NiGe3Se2Te2 in Cm
functional: PBEsol+DMFT
Sommerfeld parameter γ: 13.488 mJ/(mol K²)

inverse perovskite Ti3AlN, uniaxial strain ∥ [001]: +2.4%
functional: PBEsol+DMFT
Sommerfeld parameter γ: 11.380 mJ/(mol K²)

NbAg3 in Fm-3m
functional: PBEsol+DMFT
Sommerfeld parameter γ: 4.660 mJ/(mol K²)

HfTiVTe6 in P3m1, +1.6% (0001) biaxial strain, out-of-plane dimension fixed
functional: PBEsol+DMFT
Sommerfeld parameter γ: 39.312 mJ/(mol K²)

FeGe2, thin film exposing the (100) face, thickness ~9 Å, Si replacing the outermost Ge atoms
functional: PBEsol+DMFT
Sommerfeld parameter γ: 21.195 mJ/(mol K²)

NbWCN in I41md
functional: PBEsol+DMFT
Sommerfeld parameter γ: 4.820 mJ/(mol K²)

GdPd2Ge2 in Fmmm
functional: PBEsol+DMFT
Sommerfeld parameter γ: 5.355 mJ/(mol K²)

NbP in Pnma, lattice parameters set to WP values
functional: PBEsol+DMFT
Sommerfeld parameter γ: 1.446 mJ/(mol K²)
measured: NbP (I41md): Sommerfeld coefficient 0.15 mJ/(mol K²) (below 10 K, from the heat capacity, on a single crystal)

CoSn4 in Ccce, lattice parameters set to AuSn4 values
functional: PBEsol+DMFT
Sommerfeld parameter γ: 8.300 mJ/(mol K²)

MoGeO2 in R-3m, uniaxial strain ∥ [11-20]: -2%
functional: PBEsol+DMFT
Sommerfeld parameter γ: 3.248 mJ/(mol K²)

RuCuAl3 in I4mm, (110) surface, slab thickness = 4.4 Å
functional: PBEsol+DMFT
Sommerfeld parameter γ: 7.620 mJ/(mol K²)

V4Co3Ru in Im-3m
functional: PBEsol+DMFT
Sommerfeld parameter γ: 121.12 mJ/(mol K²)